DFT (PBEsol) run on Mg2CuAlS4 in I-42m finished: C13 = 61.36 GPa, C33 = 95.20 GPa, C44 = 30.00 GPa, polycrystalline Poisson's ratio ν (Hill average) = 0.352, longitudinal wave speed cL in a polycrystal = 6.115 km s⁻¹, shear sound speed (polycrystalline) = 2.925 km s⁻¹
DFT (r2SCAN) run on K3Mo4O13F·3H2O in P-1 finished: first-neighbor distance r(O–H) = 0.97 angstrom, first-neighbor distance r(Mo–O) = 1.71 angstrom, first-neighbor distance r(Mo–F) = 1.92 angstrom, first-neighbor distance r(K–F) = 2.66 angstrom, first-neighbor distance r(K–O) = 2.66 angstrom
hybrid DFT (HSE06) run on Sr6AsN in C2/m (remark: without LO-TO splitting) finished: highest phonon wavenumber at q = 0 (without LO–TO splitting) = 263 cm^-1
DFT (r2SCAN) run on CaScIn in P6_3/mmc finished: absorptive part of the interband relative permittivity at 3 eV = 11, absorptive part of the interband relative permittivity at 5 eV = 7.6
revPBE+D3 run on zircon-type YbPO4 finished: atomic volume = 11.9 Å^3/atom [lab value: volume 11.52 Å³/atom (diffraction)]
r2SCAN+rVV10 run on Hg2NpO4 in P-1 finished: atomic volume = 16.5 Å^3/atom
DFT (r2SCAN) run on Ba4LaO5 in I4, (0 0 1) surface finished: surface energy = 0.43 J m-2
DFT (r2SCAN) run on CuAg4S2 in R-3m finished: first-neighbor distance r(Cu–S) = 2.25 angstrom, first-neighbor distance r(Ag–S) = 2.61 angstrom, first-neighbor distance r(Cu–Ag) = 2.71 angstrom
DFT (r2SCAN) run on ScHf6N8 in Fm-3m finished: elastic shear modulus = 186 GPa, Young's modulus of elasticity = 449 GPa
DFT (PBEsol) run on Sc5Ti3N8 in R-3m finished: bulk modulus B = 246 GPa
r2SCAN+U+rVV10 run on RbKFe2Cl8 in C2/m finished: hull distance = 28 meV per atom, density ρ = 2.34 g/cc
DFT (r2SCAN) run on Al4CON2 in I-42m, T = 300 K finished: lattice thermal conductivity (kL) = 89 W/mK, phonon thermal conductivity of the isotopically pure crystal = 89 W/mK, polycrystalline lattice thermal conductivity (100 nm grain size) = 46 W/mK, lattice contribution to the thermal diffusivity = 37 mm²/s, volumetric specific heat at constant volume = 2.42 MJ/(m³ K), anharmonic phonon linewidth as a percentage of phonon frequency (weighted by heat capacity) = 0.32